First-principles data

PBEsol predicts that SiSe2 [Cc] has a frequency of the lowest Γ-point optical mode (negative values denote imaginary frequencies) of 36.50 cm-1, an αV/3 (300 K) of 14.84 ppm/K, a Grüneisen parameter at 300 K of 0.629, a CP(T = 300 K) of 67.56 J/(mol K) and an entropy (298.15 K) of 101.76 J/(mol K). Measurements on SiSe2 (phase not stated) find a standard entropy of 94.2 J/(mol K) (298 K).
PET-OMAD-S (machine-learned potential) gives Mg2PtAg [Fm-3m] a frequency of the lowest Γ-point optical mode (negative values denote imaginary frequencies) of 87.24 cm-1, an αV/3 (300 K) of 18.00 ppm/K, a Grüneisen parameter at 300 K of 2.121, a CP(T = 300 K) of 96.56 J/(mol K) and an entropy (298.15 K) of 145.52 J/(mol K).
PBEsol gives trigonal BaSi2 [P-3m1] (at 1 GPa) a frequency of the lowest Γ-point optical mode (negative values denote imaginary frequencies) of 149.0 cm-1, an αV/3 (300 K) of 9.636 ppm/K, a basal-plane linear expansion coefficient α⊥ at 300 K of 11.55 ppm/K, a linear thermal expansivity along c at 300 K of 5.806 ppm/K, a Grüneisen parameter at 300 K of 1.117 and a CP(T = 300 K) of 69.36 J/(mol K). Experiment gives BaSi2 (Pnma) at ambient pressure a linear thermal expansion coefficient of 8.2 10⁻⁶/K (293 to 923 K).
PBEsol predicts that RuAl2 [I4/mmm] has a frequency of the lowest Γ-point optical mode (negative values denote imaginary frequencies) of 252.3 cm-1, an αV/3 (300 K) of 8.092 ppm/K, a basal-plane linear expansion coefficient α⊥ at 300 K of 6.491 ppm/K, a linear thermal expansivity along c at 300 K of 11.29 ppm/K, a Grüneisen parameter at 300 K of 1.668 and a CP(T = 300 K) of 65.22 J/(mol K). In experiments on RuAl2 (orthorhombic TiSi2 type, Fddd), the heat capacity is 62.01 J/(mol K) (ceramic, 300 K, laser flash).
PET-OMAD-S (machine-learned potential) gives MgRh2In [Fm-3m] a frequency of the lowest Γ-point optical mode (negative values denote imaginary frequencies) of 161.2 cm-1, an αV/3 (300 K) of 10.70 ppm/K, a Grüneisen parameter at 300 K of 1.857, a CP(T = 300 K) of 94.88 J/(mol K) and an entropy (298.15 K) of 126.76 J/(mol K).
PET-OMAD-S (machine-learned potential) predicts that YZr3N4 [Pm-3m] has a frequency of the lowest Γ-point optical mode (negative values denote imaginary frequencies) of 189.5 cm-1, an αV/3 (300 K) of 6.610 ppm/K, a Grüneisen parameter at 300 K of 1.688, a CP(T = 300 K) of 159.28 J/(mol K) and an entropy (298.15 K) of 150.16 J/(mol K).
r²SCAN gives TaRhIr2 [P4/mmm] a frequency of the lowest Γ-point optical mode (negative values denote imaginary frequencies) of 123.8 cm-1, an αV/3 (300 K) of 6.348 ppm/K, a Grüneisen parameter at 300 K of 2.320, a CP(T = 300 K) of 97.40 J/(mol K) and an entropy (298.15 K) of 135.56 J/(mol K).
r²SCAN predicts that Cu2O3 [Fdd2] has a frequency of the lowest Γ-point optical mode (negative values denote imaginary frequencies) of 153.1 cm-1, an αV/3 (300 K) of 5.814 ppm/K, a Grüneisen parameter at 300 K of 0.552, a CP(T = 300 K) of 92.05 J/(mol K) and an entropy (298.15 K) of 85.65 J/(mol K).
PBEsol gives C15 ZrCo2 [Fd-3m] a frequency of the lowest Γ-point optical mode (negative values denote imaginary frequencies) of 105.4 cm-1, an αV/3 (300 K) of 9.132 ppm/K, a Grüneisen parameter at 300 K of 1.854, a CP(T = 300 K) of 73.50 J/(mol K) and an entropy (298.15 K) of 95.04 J/(mol K).
PBEsol gives GeSnO4 [P2/c] a frequency of the lowest Γ-point optical mode (negative values denote imaginary frequencies) of 147.3 cm-1, an αV/3 (300 K) of 4.948 ppm/K, a Grüneisen parameter at 300 K of 1.085, a CP(T = 300 K) of 109.20 J/(mol K) and an entropy (298.15 K) of 95.94 J/(mol K).
PET-OMAD-S (machine-learned potential) gives ordered In0.2Al0.8Sb [I-4] a frequency of the lowest Γ-point optical mode (negative values denote imaginary frequencies) of 61.84 cm-1, an αV/3 (300 K) of 7.317 ppm/K, a Grüneisen parameter at 300 K of 0.844, a CP(T = 300 K) of 46.40 J/(mol K) and an entropy (298.15 K) of 70.56 J/(mol K).
PET-OMAD-S (machine-learned potential) predicts that ordered Mg0.5Cd0.5O [Pmmn] has a frequency of the lowest Γ-point optical mode (negative values denote imaginary frequencies) of 86.05 cm-1, an αV/3 (300 K) of 12.77 ppm/K, a Grüneisen parameter at 300 K of 1.774, a CP(T = 300 K) of 42.90 J/(mol K) and an entropy (298.15 K) of 45.08 J/(mol K).
r²SCAN predicts that Sc2S2Se [Immm] has a frequency of the lowest Γ-point optical mode (negative values denote imaginary frequencies) of 78.29 cm-1, an αV/3 (300 K) of 9.202 ppm/K, a Grüneisen parameter at 300 K of 0.970, a CP(T = 300 K) of 114.65 J/(mol K) and an entropy (298.15 K) of 146.10 J/(mol K).
r²SCAN gives MgAl2Se4 [I-42m] a frequency of the lowest Γ-point optical mode (negative values denote imaginary frequencies) of 94.39 cm-1, an αV/3 (300 K) of 7.110 ppm/K, a Grüneisen parameter at 300 K of 0.584, a CP(T = 300 K) of 158.41 J/(mol K) and an entropy (298.15 K) of 217.84 J/(mol K).
PET-OMAD-S (machine-learned potential) gives Ga3PAsSb [Cm] a frequency of the lowest Γ-point optical mode (negative values denote imaginary frequencies) of 65.31 cm-1, an αV/3 (300 K) of 5.758 ppm/K, a Grüneisen parameter at 300 K of 0.654, a CP(T = 300 K) of 138.84 J/(mol K) and an entropy (298.15 K) of 199.44 J/(mol K).
PBEsol gives TiAuIn [F-43m] a frequency of the lowest Γ-point optical mode (negative values denote imaginary frequencies) of 168.0 cm-1, an αV/3 (300 K) of 8.982 ppm/K, a Grüneisen parameter at 300 K of 1.662, a CP(T = 300 K) of 72.09 J/(mol K) and an entropy (298.15 K) of 107.37 J/(mol K).
PBEsol gives CoB [P6_3/mmc] a frequency of the lowest Γ-point optical mode (negative values denote imaginary frequencies) of 280.5 cm-1, an αV/3 (300 K) of 6.516 ppm/K, a Grüneisen parameter at 300 K of 1.579, a CP(T = 300 K) of 36.24 J/(mol K) and an entropy (298.15 K) of 30.10 J/(mol K). Measurements on CoB (B27, Pnma) find a heat capacity of 34.6 J/(mol K) (298 K) and a standard entropy of 30.5 J/(mol K) (298 K).
r²SCAN gives CuCdInS3 [Cm] a frequency of the lowest Γ-point optical mode (negative values denote imaginary frequencies) of 57.23 cm-1, an αV/3 (300 K) of 6.869 ppm/K, a Grüneisen parameter at 300 K of 0.828, a CP(T = 300 K) of 138.72 J/(mol K) and an entropy (298.15 K) of 209.10 J/(mol K).
PBEsol predicts that Sr2Rh [Fm-3m] has a frequency of the lowest Γ-point optical mode (negative values denote imaginary frequencies) of 102.0 cm-1, an αV/3 (300 K) of 18.72 ppm/K, a Grüneisen parameter at 300 K of 1.452, a CP(T = 300 K) of 77.13 J/(mol K) and an entropy (298.15 K) of 147.03 J/(mol K).
PET-OMAD-S (machine-learned potential) predicts that RhAl3 [Pm-3n] has a frequency of the lowest Γ-point optical mode (negative values denote imaginary frequencies) of 134.0 cm-1, an αV/3 (300 K) of 13.95 ppm/K, a Grüneisen parameter at 300 K of 2.196, a CP(T = 300 K) of 91.44 J/(mol K) and an entropy (298.15 K) of 110.00 J/(mol K).
r²SCAN predicts that AuCoO2 [R-3m] has a frequency of the lowest Γ-point optical mode (negative values denote imaginary frequencies) of 113.6 cm-1, an αV/3 (300 K) of 6.035 ppm/K, a basal-plane linear expansion coefficient α⊥ at 300 K of 6.089 ppm/K, a linear thermal expansivity along c at 300 K of 5.926 ppm/K, a Grüneisen parameter at 300 K of 1.376 and a CP(T = 300 K) of 74.28 J/(mol K).
PBEsol gives ZrAl2Si [I4/mmm] a frequency of the lowest Γ-point optical mode (negative values denote imaginary frequencies) of 115.9 cm-1, an αV/3 (300 K) of 10.81 ppm/K, a basal-plane linear expansion coefficient α⊥ at 300 K of 8.666 ppm/K, a linear thermal expansivity along c at 300 K of 15.09 ppm/K, a Grüneisen parameter at 300 K of 1.670 and a CP(T = 300 K) of 91.76 J/(mol K).
PET-OMAD-S (machine-learned potential) gives Al2Se3 [Imm2] a frequency of the lowest Γ-point optical mode (negative values denote imaginary frequencies) of 72.88 cm-1, an αV/3 (300 K) of 9.291 ppm/K, a Grüneisen parameter at 300 K of 0.518, a CP(T = 300 K) of 113.10 J/(mol K) and an entropy (298.15 K) of 162.20 J/(mol K). In the lab, Al2Se3 (monoclinic, Cc) shows a heat capacity of 118 J/(mol K) (298.15 K). In the lab, Al2Se3 (phase not stated) shows a standard entropy of 157 J/(mol K) (298 K).
r²SCAN gives ScGe2TaO6 [Amm2] a frequency of the lowest Γ-point optical mode (negative values denote imaginary frequencies) of 87.78 cm-1, an αV/3 (300 K) of 4.106 ppm/K, a Grüneisen parameter at 300 K of 0.521, a CP(T = 300 K) of 196.6 J/(mol K) and an entropy (298.15 K) of 216.4 J/(mol K).